Computed values

Compound & Symmetry & System & Theory & Remark & Result & lab value \\
\hline
MnRhBi$_3$ & Cmmm & - & r2SCAN+rVV10 & - & maximum local magnetic moment 4.20 Bohr magnetons; saturation magnetisation μ_0M_s 0.00 T; abs(P(E$_F$)) 0.0 %; energy gain of the FM state over the most stable alternative spin configuration -25 meV per magnetic atom & - \\
SrAlGeH & P3m1 & neutral V$_{Al}$, 36-site supercell, all Δμ = 0 relative to the elemental phases & PBEsol+D3(BJ) & doubtful: it includes the strain energy of another functional's geometry & formation energy 2.98 eV & - \\
Li$_3$Cu & Pm$\bar{3}$m & - & DFT (PBE) & - & VRH Poisson's ratio 0.306; longitudinal acoustic velocity (polycrystalline average) 4.325 km s⁻¹; transverse elastic wave velocity in the polycrystal 2.285 km s⁻¹; elastic-constant Debye temperature T$_D$ 305.7 K & - \\
SiGe & P-6m2 & +2.4% biaxial strain in the (0001) plane & MACE-MPA-0 (machine-learned potential) & - & volume per atom 22.7 Å³/atom & - \\
In$_3$Te$_4$I & Cm & - & r2SCAN+rVV10 & - & electron density-of-states effective mass 0.27 mₑ; minimum directional electron effective mass 0.17 mₑ; m*$_e$ along the heaviest axis 0.40 mₑ; vertical energy gap from the conduction band edge to the next band up 1.09 eV; m*$_{DOS}$,h 1.79 mₑ; effective hole mass m$_h$* along the direction of smallest mass 0.30 mₑ & - \\
ZnMn2O4 & I41/amd & - & DFT (PBE) & - & maximum local magnetic moment 3.10 Bohr magnetons; saturation magnetisation μ_0M_s 0.00 T; energy gain of the FM state over the most stable alternative spin configuration -108 meV per magnetic atom & - \\
EuScSb & I4/mmm & - & DFT (r2SCAN) & - & volume per atom 28.6 Å³/atom & - \\
LaAs$_2$O$_4$I & Amm2 & - & r2SCAN+rVV10 & - & mass per unit volume 5.25 g/cm3; energy relative to the most stable decomposition products 65 meV/atom; atomization energy per atom 4.86 eV per atom & - \\
Cs$_6$Sb$_2$Se$_7$ & R3 & - & r2SCAN+rVV10 & - & mass per unit volume 4.20 g/cm3; energy relative to the most stable decomposition products 43 meV/atom; atomization energy per atom 3.02 eV per atom & - \\
antiperovskite Na$_3$OCl & - & biaxial ε$_∥$ = +1.5%, (001) plane & DFT (r2SCAN) & - & calculated bandgap 2.62 eV & - \\
ZnH$_2$C$_4$O$_6$ & C2 & element: C & r2SCAN, with a core hole & - & mean C 1s core-level binding energy from core-hole calculations 286.16 eV; site-to-site spread in C 1s binding energy (max − min) 5.31 eV & - \\
smithsonite (ZnCO$_3$) & R$\bar{3}$c & - & DFT (PBE) & - & hole effective mass m$_h$* harmonically averaged over directions 1.752 mₑ & - \\
Sc4Sb3P & Pm-3m & - & DFT (PBEsol) & - & formation energy per atom -1.04 eV per atom & - \\
AuCuAl2 & P2/m & - & DFT-LDA & - & lowest optical phonon frequency at Γ (imaginary shown as negative) 102.4 cm⁻¹ & - \\
Na$_2$CuP & Cmcm & - & DFT (r2SCAN) & without LO-TO splitting & highest phonon wavenumber at q = 0 (without LO–TO splitting) 374 cm⁻¹ & - \\
Cu4Hg2Cd5S9 & C2 & - & DFT (r2SCAN) & - & magnetization M 0.00 μB/atom & - \\
rocksalt LaP & Fm$\bar{3}$m & 2 GPa & MACE-MPA-0 (machine-learned potential) & without LO-TO splitting & highest phonon wavenumber at q = 0 (without LO–TO splitting) 173 cm⁻¹ & - \\
PtIn & P6/mmm & - & DFT (r2SCAN) & - & rigidity modulus 62.9 GPa; Young's modulus 164 GPa & - \\
BaCaMgTe$_3$ & Cmcm & - & DFT (r2SCAN) & - & magnetization M 0.00 μB/atom & - \\
2H-SnS2 & P-3m1 & - & GW (G0W0@PBEsol) & - & calculated direct band gap 2.421 eV & smallest direct gap 2.88 eV (optical measurement) \\
CaYGa$_2$Si$_2$ & P$\bar{6}$m2 & - & DFT (r2SCAN) & - & calculated bandgap 0.00 eV & - \\
PdAgH$_2$ & R$\bar{3}$m & - & PBEsol with the coupling to phonons & - & electronic heat capacity coefficient γ$_{el}$ 1.98 mJ/(mol K²) & - \\
beta-AuSe & C2/m & - & r2SCAN+rVV10 & - & energy release (−ΔE) on reactive uptake of O$_2$ 2.08 eV per molecule; first-step O$_2$ uptake by mass 11.6 % & - \\
CrCl$_2$ & Pnnm & u: 5.7, double counting: following, kelvin: 600 & PBEsol+DMFT at 600 K with U = 5.7 eV, paramagnetic & - & energy gap from paramagnetic DMFT 2.1 eV; largest long-lived local moment along one axis in paramagnetic DMFT 4.0 Bohr magnetons; max. local √⟨m_z²⟩ (DMFT) 4.01 Bohr magnetons & - \\